| Formula | Symmetry | Case | Functional | Remark | Result | lab value |
|---|---|---|---|---|---|---|
| zinc-blende SZn | F4̄3m | +1.5% [111] uniaxial strain | Stillinger-Weber (force field) | - | V/N 19.8 Å^3/atom | unstrained SZn (F-43m): volume 19.09 Å³/atom (diffraction) |
| hcp Ag | P6₃/mmc | +1% (0001) biaxial strain | DFT-r2SCAN | - | lowest optical phonon frequency at Γ (imaginary shown as negative) 70.57 cm^-1 | - |
| CsTaF6 | Ia-3 | - | DFT-r2SCAN | - | computed energy band gap 7.19 eV | - |
| zirconium titanium carbide Zr₂TiC₃ | P3̄m1 | - | DFT-r2SCAN | - | V/N 12.1 Å^3/atom | - |
| cesium lutetium chloride Cs₃LuCl₆ | P2₁/c | - | DFT-PBE | - | V/N 39.2 Å^3/atom | - |
| lead iodide PbI₂ | P4₂/nmc | - | DD-r2SCANH with spin-orbit coupling | - | minimum direct energy gap less the fundamental gap with the dielectric-dependent hybrid DD-r²SCANH 0.31 eV | - |
| CaCrO3 | Pnma | - | r2SCAN+U | - | maximum altermagnetic spin splitting 0.14 eV; mean altermagnetic band splitting 0.014 eV; E(lowest non-altermagnetic order) − E(lowest altermagnetic order) 0.0 meV per magnetic atom | - |
| AlClO | Pmmn | - | rev-vdW-DF2 | doubtful | hole eff. mass (directional harmonic avg.) 1.783 m_e | - |
| BePO2N | Cc | - | DFT-r2SCAN | - | ΔH_f -2.08 eV per atom | - |
| niobium palladium silicide NbPdSi | Pnma | - | r2SCAN+rVV10 | - | flat-surface solar absorptance 46 %; localized surface plasmon resonance quality factor −ε_1/ε_2 at 633 nm 0.00; R at 633 nm 52 %; luminous transmittance in daylight (10 nm film) 20 %; polarised reflectance contrast ΔR at 633 nm 5 points; avg. imaginary dielectric constant from band-to-band transitions (800–2500 nm) 29.0 | - |
| thallium gold sulfide Tl₂Au₄S₃ | Pmmn | - | DFT-r2SCAN | - | volumetric mass density 9.69 g cm⁻³; decomposition energy (negative if stable) -60 meV atom⁻¹; energy of cohesion 3.28 eV per atom | - |
| L12 AgAu₃ | - | - | PET-MAD-S 1.6 (machine-learned potential) | - | V/N 17.7 Å^3/atom | - |